Cd2MnTe3 [Imm2] | r²SCAN+rVV10 | enthalpy of formation -0.53 eV/atom
In3Ta2Zr4N3 [C2/c] | DFT (r2SCAN) | density of states at the Fermi level 0.38 per eV per atom
BiKSe2 [R3m], external pressure of 3 GPa | optB88-vdW | calculated Eg 1.13 eV; vs measured: BiKSe2 (R-3m) at ambient pressure: band gap 1.09 eV (powder, diffuse reflectance)
Al(111) contact to ML WSSe (S side down) | r²SCAN+rVV10 | unrelaxed interfacial cleavage energy 0.387 J m-2 | interface distance d 3.27 Å | work function Φ of the contact 4.19 eV | sheet-induced vacuum level shift -0.414 eV
C18H38N4O8 [P-1] | r²SCAN+rVV10 | per-atom electron population of the occupied C(2p) states 2.8 | occupied C 2p band centre relative to the VBM -4.58 eV | per-atom electron population of the occupied H(1s) states 0.6 | occupied H 1s band centre relative to the VBM -5.25 eV | per-atom electron population of the occupied O(2p) states 4.8 | occupied O 2p band centre relative to the VBM -2.75 eV
GaInNiF6 [P312] | hybrid DFT (HSE06) | ion-clamped dielectric constant 2.49 | refractive index (RI) 1.58 | birefringence magnitude 0.001 | below-gap reflectance 0.050 | electronic polarisability 11.2 Å³ per formula unit
Ruddlesden–Popper SnCs2I2Cl2 [I4/mmm] | HSE06 with spin-orbit coupling | calculated Eg 1.84 eV; vs measured: optical gap 2.62 eV (powder, diffuse reflectance)
Mg2Pd4Au3 [C2/m] | DFT (r2SCAN) | density of states at the Fermi level with spin-orbit coupling 0.28 per eV per atom
InScTe3 [Cmc21], In on the Sc site (InSc) | r²SCAN+rVV10 with HSE06 band edges | number of unpaired electrons in the 0 charge state 0.00 | number of unpaired electrons in the -1 charge state 1
Cu2CaSrF8 [I-4] | DFT (r2SCAN) | incompressibility 75 GPa
Nd2O2S(0001)/CeO2(111) heterojunction | r²SCAN+rVV10 with HSE06 band edges (remark: 4f levels left out) | valence band lineup (film measured from the substrate) 0.898 eV | conduction band lineup (film measured from the substrate) 1.31 eV
ZrHf3O8 [P1], Al substituting for Zr (AlZr) | r²SCAN with HSE06 band edges (remark: further charges may be stable) | zero-phonon line (ZPL) for electron capture at q = 0 4.72 eV | structural relaxation energy after a defect of charge 0 captures an electron 1.34 eV | average phonon energy for electron capture in charge state 0 53 meV | lower bound on the electron–phonon coupling strength (Huang–Rhys S) for electron capture at defect charge 0 25.2 | classical barrier for electron capture by multiphonon emission at a center of charge 0 2.13 eV | free-to-bound emission peak (radiative electron capture, initial q = 0) 3.38 eV